Task: estimate the a learned potential result for silicon aluminum titanium oxynitride glass (Si₀.₆₁Al₀.₃Ti₀.₀₉O₁.₆₆₂N₀.₁₂₅).
Answer: density 2.492 g/cm3, atomic number density 72.280 atoms/nm³ and average cation coordination number 4.117

Q: What does r2SCAN meta-GGA give for Ti₂RhIr in Cmmm?
A: The intraband plasma frequency is 5.52 eV, the root mean square (RMS) electron velocity on the Fermi surface is 3.96 ×10⁵ m/s, the figure of merit ρ0λ is 7.08 ×10⁻¹⁶ Ω m², the ħω_p,min is 5.12 eV, the largest principal value of ωp is 6.23 eV and the resistivity scaling figure of merit ρλ for the best axis is 5.40 ×10⁻¹⁶ Ω m².

Q: What does r2SCAN meta-GGA give for La3YCu4 in P4/mmm?
A: The ΔEf is -0.13 eV/atom.

Task: estimate the r2SCAN with HSE06 band edges result for interstitial H in Ge3Si13 in P1.
Answer: ZPL position for electron capture by a center of charge 0 0.63 eV and reorganization energy for electron capture by the q = 0 defect 0.65 eV

Q: What does r2SCAN meta-GGA give for SmAsTe in Pnma?
A: The EPC constant λ at a p-type doping level of 0.05 holes/atom (r2SCAN) is 0.128, the r2SCAN logarithmically averaged phonon energy ħω_log at a doping of 0.05 holes per atom is 13.1 meV, the r2SCAN superconducting transition temperature from anisotropic theory with 0.05 holes per atom is 0.0 K and the r2SCAN superconducting transition temperature at a doping of 0.05 holes per atom is 0.0 K.

Q: What does r2SCAN meta-GGA give for CrRhPt14 in P4/mmm?
A: The DOS at the Fermi level (SOC included) is 1.41 per eV per atom and the E_coh (SOC) is 5.14 eV/atom.

Task: estimate the r2SCAN meta-GGA result for Dy₂W₃O₁₂ in C2/c.
Answer: electronic dielectric constant 3.89, ε_ion 6.88, refractive index (RI) 1.97, birefringence 0.048, sub-bandgap reflectance 0.107 and electronic polarizability 26.7 Å³ per formula unit

Q: What does DFT (PBEsol) give for Sr₂NiSeO₆ in I4/m (at the lattice parameters of Sr₂NiTeO₆)?
A: The largest atomic spin magnetic moment is 1.482 Bohr magnetons.

Task: estimate the EAM (force field) result for B2 TiAu in Pm-3m.
Answer: mean atomic volume 18.1 Å3/atom
When it is measured, the volume is 17.23 Å³/atom (diffraction).

Q: What does DFT (PBEsol) give for ZnGa₄As₄S in R3m?
A: The average electron effective mass is 0.04 m_e.

Task: estimate the r2SCAN+rVV10 with HSE06 band edges result for a Mg antisite on the K site in K₂Mg₂AsP in P4mm (1b site (0.5, 0.5, 0.28), under growth conditions most favorable to the defect).
Answer: midgap formation energy 1.00 eV

Q: What does r2SCAN meta-GGA give for V₁₂MnSn₃ in Pmmm?
A: The per-atom electron population of the occupied V(3d) states is 4.0, the EF-referenced center of mass of the occupied V 3d partial DOS is -1.54 eV, the per-atom electron population of the occupied Mn(3d) states is 5.7, the EF-referenced center of mass of the occupied Mn 3d partial DOS is -2.48 eV, the per-atom electron population of the occupied Sn(5s) states is 1.3 and the EF-referenced center of mass of the occupied Sn 5s partial DOS is -8.66 eV.

Task: estimate the r2SCAN meta-GGA result for Nb₈Pd in I4/mmm.
Answer: compression modulus 184 GPa

Task: estimate the r2SCAN meta-GGA result for L10 PtZn.
Answer: mean atomic volume 14.2 Å3/atom
As measured, it has a volume of 14.40 Å³/atom (diffraction).

Task: estimate the r2SCAN meta-GGA result for TlCeP₂S₆ in P2₁/c.
Answer: per-atom electron population of the occupied P(3p) states 2.9, per-atom electron population of the occupied S(3p) states 4.5 and VBM-referenced center of mass of the occupied S 3p partial DOS -3.03 eV

Q: What does r2SCAN+rVV10 give for YInO3 in Pnma?
A: The compression modulus is 170 GPa.

Q: What does r2SCAN meta-GGA give for KVO₂(SO₄) in P2₁2₁2₁ (evaluated at temperature T = 300 K)?
A: The phonon frequency below which 50% of the heat is carried is 60 cm^-1 and the phonon frequency below which 90% of the heat is carried is 721 cm^-1.

Q: What does r2SCAN meta-GGA give for K₄(H₃PO₄)(HSO₄)₂(SO₄) in P1?
A: The mean atomic volume is 13.3 Å3/atom.

Task: estimate the HSE06+D3 result for CdInAsS in R3m.
Answer: mean atomic volume 26.0 Å3/atom

Q: What does r2SCAN+rVV10 give for Ru₂AgP₃ in Pnma?
A: The ΔEf is -0.28 eV/atom.

Task: estimate the r2SCAN meta-GGA result for Ta₂Cu in I4/mmm.
Answer: average volume of tantalum atoms by Bader partitioning 16.6 Å3 and average volume of copper atoms by Bader partitioning 14.6 Å3

Q: What does r2SCAN+rVV10 give for Bi2Hg3S2Cl8 in C2/m?
A: The G is 11.7 GPa, the E-modulus is 31.2 GPa, the Poisson's ratio is 0.34, the density is 5.71 g/cm3, the bulk modulus under hydrostatic loading is 32.4 GPa and the universal elastic anisotropy index is 0.62.
Experimentally, Bi2Hg3S2Cl8 (monoclinic) has a density of 5.744 g/cm³ (X-ray density).

Q: What does r2SCAN+rVV10 give for Tl₃Y₂ScS₆ in C2/m?
A: The electron m* at 7° relative to the a–b plane normal is 0.79 m_e, the me* at 7° from a is 1.0 m_e and the me* along b is 1.1 m_e.

Q: What does r2SCAN+D3(BJ) give for a neutral Al-on-Sc antisite in Sc2ZrAl6 in P6/mmm (54-atom cell)?
A: The DOS within ~0.4 eV of EF is 0.347 states/eV per atom.

Q: What does r2SCAN meta-GGA give for Sc₆Se₅ in C2/m?
A: The intraband plasma frequency is 2.25 eV, the root mean square (RMS) electron velocity on the Fermi surface is 2.68 ×10⁵ m/s, the figure of merit ρ0λ is 28.7 ×10⁻¹⁶ Ω m², the ħω_p,min is 2.19 eV, the largest principal value of ωp is 2.30 eV and the resistivity scaling figure of merit ρλ for the best axis is 28.3 ×10⁻¹⁶ Ω m².

Q: What does r2SCAN meta-GGA give for UNb₃ in R3̄m?
A: The ΔEf is 0.00 eV/atom.

Task: estimate the r2SCAN shifted to the HSE06 gap with spin–orbit coupling result for Pb2InI5 in I4/mcm.
Answer: real part of the refractive index at 589 nm with the electric field perpendicular to c 3.37 and index of refraction for c-polarized light (589 nm) 3.32

Q: What does r2SCAN with HSE06 band edges give for C substituting for O in LiPrO₂ in P2₁/c (4e site, x = 0.41, y = 0.24, z = 0.98, in the growth limit that most favours the defect) (remark: further charges may be stable)?
A: The midgap formation energy is 3.12 eV.

Q: What does r2SCAN+rVV10 give for PbZrO₃ in R3̄ (evaluated at temperature T = 300 K)?
A: The median speed of heat-carrying phonons along the highest-κ direction is 1.8 km s⁻¹ and the τ_median of heat carriers along the axis of largest κ is 16 ps.

Task: estimate the r2SCAN with HSE06's shift result for gallium aluminum oxide glass (Al/(Ga+Al) = 0.11) (remark: a learned potential made the glass).
Answer: real part of the refractive index at 633 nm 1.865

Q: What does r2SCAN+rVV10 give for TlMnScSe₃ in Cmcm?
A: The per-atom electron population of the occupied Tl(6s) states is 1.9, the VBM-referenced center of mass of the occupied Tl 6s partial DOS is -4.60 eV, the per-atom electron population of the occupied Tl(6p) states is 1.0, the per-atom electron population of the occupied Mn(3d) states is 5.4, the VBM-referenced center of mass of the occupied Mn 3d partial DOS is -2.73 eV and the per-atom electron population of the occupied Sc(3d) states is 1.7.

Q: What does r2SCAN+rVV10 with HSE06 band edges give for As on Se's site in β-GeSe2 in P21/c (site 4e at 0.43 0.17 0.4)?
A: The ZPL for capture of a valence-band hole (initial charge state -1) is 1.32 eV, the relaxation energy for hole capture in charge state -1 is 0.27 eV, the average phonon energy for hole capture in charge state -1 is 24 meV, the classical NMP hole-capture barrier (initial charge state -1) is 1.04 eV, the emission peak energy for radiative hole capture in charge state -1 is 1.06 eV and the emission FWHM at 300 K for hole capture in charge state -1 is 0.29 eV.